Calculated properties

La5RuAg (C2/c) | r2SCAN | V/N: 31.2 Å³/atom
monoclinic ordered Cd$_{0.6}$Zn$_{0.4}$S$_{0.2}$Te$_{0.8}$ (#8) | Stillinger-Weber (force field) | V/N: 29.7 Å³/atom
Ba2MnSbO6 (I4/mmm) | r2SCAN+U | V/N: 13.5 Å³/atom
rhombohedral AgSn$_{2}$TeSe$_{3}$ (#166) | r2SCAN+rVV10 | V/N: 27.6 Å³/atom
tetragonal CuIn$_{3}$Sb$_{2}$Te$_{2}$ (#115) | r2SCAN+rVV10 | V/N: 32.2 Å³/atom
rhombohedral intermetallic Ta$_{4}$Co$_{7}$Ag (#166), -2% axial strain in the [1$\bar{1}$00] direction | r2SCAN | V/N: 13.4 Å³/atom
rhombohedral KNbO3 (R3m) | PBEsol | V/N: 12.8 Å³/atom [experimental value: KNbO3 (P4mm): volume 12.98 Å³/atom (diffraction)]
monoclinic zirconium titanium selenide (ZrTi$_{2}$Se$_{6}$) (#12) | r2SCAN+rVV10 | V/N: 24.0 Å³/atom
Mg3Te2S (Cc), at 0.5 GPa | r2SCAN | V/N: 29.3 Å³/atom
Rb4SiCN4 (C2/m) | PET-MAD-S 1.6 (machine-learned potential) | V/N: 23.1 Å³/atom
hexagonal titanium nitride (TiN) (#194) | PBEsol | V/N: 9.6 Å³/atom [experimental value: TiN (Fm-3m): volume 9.51 Å³/atom (diffraction)]
tetragonal zirconium copper phosphide (ZrCuP$_{2}$) (#129) | r2SCAN | V/N: 15.1 Å³/atom
monoclinic calcium vanadium phosphide (Ca$_{5}$VP$_{4}$) (#11) | r2SCAN | V/N: 23.0 Å³/atom
tetragonal scandium vanadium oxide (Sc$_{3}$VO) (#123) | r2SCAN | V/N: 17.6 Å³/atom
trigonal Sn$_{2}$SiC (#156), +2% axial strain in the [0001] direction | r2SCAN | V/N: 21.7 Å³/atom
alpha-Ta$_{2}$C (#164) | SCAN | V/N: 13.6 Å³/atom [experimental value: volume 13.77 Å³/atom (293 K, diffraction)]